Calculated properties

According to SevenNet-0 (machine-learned potential), intermetallic Hf6AlGa (space group No. 187) (remark: without LO-TO splitting) has a top zone-centre optical mode of 210 1/cm.

At the PET-MAD-S 1.6 (machine-learned potential) level, CuAgHgSnS4 (space group No. 82) (+0.75% biaxial strain in the (001) plane) (remark: without LO-TO splitting) shows a top zone-centre optical mode of 315 1/cm.

At the PBEsol level, HP-Bi2O3 (+1.6% biaxial strain in the (0001) plane, other dimensions held) (remark: without LO-TO splitting) shows a top zone-centre optical mode of 536 1/cm.

At the PBEsol level, intermetallic CrNi2Ag (space group No. 123) (at 10 GPa) (remark: without LO-TO splitting) shows a top zone-centre optical mode of 330 1/cm.

At the PBEsol level, the indium niobium oxide InNbO4 (space group No. 30) (-2.4% biaxial strain in the (001) plane) (remark: without LO-TO splitting) shows a top zone-centre optical mode of 837 1/cm. As measured, unstrained InNbO4 (P2/c) has a highest zone-centre phonon of 817 cm⁻¹ (powder, Raman spectroscopy).

At the PBEsol level, intermetallic HfTiMoNi (space group No. 216) (remark: without LO-TO splitting) shows a top zone-centre optical mode of 242 1/cm.

According to SevenNet-0+D3(BJ) (machine-learned potential), the strontium yttrium fluoride SrYF5 (space group No. 123) (remark: without LO-TO splitting) has a top zone-centre optical mode of 419 1/cm.

According to HSE06, 8H-ZnS (space group P63mc) (-1.2% biaxial strain in the (10-10) plane) (remark: without LO-TO splitting) has a top zone-centre optical mode of 349 1/cm. Experiment gives unstrained ZnS (F-43m) a highest zone-centre phonon of 276.9 cm⁻¹ (inelastic neutron scattering at room temperature).

At the r2SCAN level, the rubidium scandium chloride RbSc2Cl7 (space group No. 65) (remark: without LO-TO splitting) shows a top zone-centre optical mode of 302 1/cm.

At the PET-OMat-S (machine-learned potential) level, NbCu2 (space group I4/mmm) (remark: without LO-TO splitting) shows a top zone-centre optical mode of 211 1/cm.

At the MACE-MPA-0 (machine-learned potential) level, KSr2SbO (space group No. 123) (remark: without LO-TO splitting) shows a top zone-centre optical mode of 302 1/cm.

According to r2SCAN, PbMgSnSe3 (space group Imm2) (remark: without LO-TO splitting) has a top zone-centre optical mode of 211 1/cm.

According to r2SCAN+D3(BJ), Hf2TiSe3S3 (space group No. 1) (remark: without LO-TO splitting) has a top zone-centre optical mode of 321 1/cm.

According to PBEsol, KNaNb2O6 (space group Pm) (-1.5% biaxial strain in the (001) plane) (remark: without LO-TO splitting) has a top zone-centre optical mode of 862 1/cm.

At the r2SCAN level, the strontium tungsten oxide Sr3WO6 (space group No. 12) (remark: without LO-TO splitting) shows a top zone-centre optical mode of 810 1/cm.

At the r2SCAN level, the sodium terbium molybdenum oxide Na5TbMo4O16 (space group No. 88) (remark: without LO-TO splitting) shows a top zone-centre optical mode of 935 1/cm.

At the HSE06 level, MgIn2GeN4 (space group No. 121) (-0.5% biaxial strain in the (100) plane) (remark: without LO-TO splitting) shows a top zone-centre optical mode of 716 1/cm.

According to PET-MAD-S 1.6 (machine-learned potential), the potassium rubidium magnesium phosphide K3RbMgP2 (space group No. 160) (remark: without LO-TO splitting) has a top zone-centre optical mode of 468 1/cm.

According to r2SCAN, the cesium zirconium molybdenum oxide Cs2ZrMo3O12 (space group No. 15) (remark: without LO-TO splitting) has a top zone-centre optical mode of 972 1/cm.

According to r2SCAN+rVV10, Sr3Si2P4 (space group C2/c) (remark: without LO-TO splitting) has a top zone-centre optical mode of 502 1/cm.

According to MACE-MPA-0 (machine-learned potential), PtNiGe2Si2 (space group No. 166) (+2.4% uniaxial strain along [0001], other dimensions held) (remark: without LO-TO splitting) has a top zone-centre optical mode of 247 1/cm.

At the r2SCAN level, RbHS (space group No. 160) (at 3 GPa) (remark: without LO-TO splitting) shows a top zone-centre optical mode of 2690 1/cm.

According to rVV10, the hafnium platinum selenide Hf3PtSe8 (space group No. 164) (-0.8% biaxial strain in the (0001) plane) (remark: without LO-TO splitting) has a top zone-centre optical mode of 221 1/cm.

According to r2SCAN+D3(BJ), C3H20N4O10 (space group No. 42) (at 1 GPa) (remark: without LO-TO splitting) has a top zone-centre optical mode of 3543 1/cm.